Simulation summary

- W2RuCo3 (space group R-3m): RPA@PBEsol (remark: doubtful: it includes the strain energy of another functional's geometry) ΔHf 0.16 eV atom⁻¹
- Ce2PuN2Se2 (space group C2/m): DFT (r2SCAN) ΔHf -1.95 eV atom⁻¹
- Ba2Mg4In3Sn (space group P-4m2): DFT (r2SCAN) ΔHf -0.40 eV atom⁻¹
- La2IrCu (space group P21/m): DFT (r2SCAN) ΔHf -0.54 eV atom⁻¹
- K2LiSb3O9 (space group Pn-3): DFT (r2SCAN) ΔHf -1.76 eV atom⁻¹
- SnSb2Te4 (space group R-3m): r2SCAN+rVV10 ΔHf -0.18 eV atom⁻¹; vs observed: formation enthalpy -143.6 kJ/mol (powder, 298 K, EMF of concentration cells)
- CuZn2TeO6 (space group P21/c): DFT (r2SCAN) ΔHf -1.24 eV atom⁻¹
- NaLaYAg (space group P4mm): PET-OMat-S (machine-learned potential) ΔHf -0.04 eV atom⁻¹
- Ti7GeO16 (space group Cm): DFT (r2SCAN) ΔHf -3.12 eV atom⁻¹
- Tl3Ce2VSe6 (space group C2/m): r2SCAN+rVV10 ΔHf -1.27 eV atom⁻¹
- SrPd3P (space group Cm): DFT (r2SCAN) ΔHf -0.85 eV atom⁻¹
- LiCdMoF6 (space group P-31c): r2SCAN+U ΔHf -2.78 eV atom⁻¹
- La2SiO4(CN2) (space group P-1): DFT (r2SCAN) ΔHf -2.60 eV atom⁻¹
- CsZnAs (space group P63/mmc): WC ΔHf -0.42 eV atom⁻¹
- Li3LaBi2S6 (space group C2/m): DFT (r2SCAN) ΔHf -1.27 eV atom⁻¹
- Sc4In2O9 (space group P-3c1): DFT (r2SCAN) ΔHf -3.14 eV atom⁻¹
- Hg3BeTe4 (space group R3m): DFT (r2SCAN) ΔHf -0.19 eV atom⁻¹
- Pd6AgAu2 (space group C2/m): DFT (r2SCAN) ΔHf -0.06 eV atom⁻¹
- Li2Mo3S4 (space group P1): DFT (r2SCAN) ΔHf -1.08 eV atom⁻¹
- Sc2Ag3Au (space group P4mm): DFT (r2SCAN) ΔHf -0.46 eV atom⁻¹
- BaBi (space group P63/mmc): hybrid DFT (HSE06) (remark: doubtful: it includes the strain energy of another functional's geometry) ΔHf -1.02 eV atom⁻¹
- NiPdSi (space group P-62m): DFT (r2SCAN) ΔHf -0.61 eV atom⁻¹
- Ta3W2Ni4 (space group R-3m): DFT (r2SCAN) ΔHf -0.15 eV atom⁻¹
- Y2MgSi2 (space group P4/mbm): DFT (r2SCAN) ΔHf -0.79 eV atom⁻¹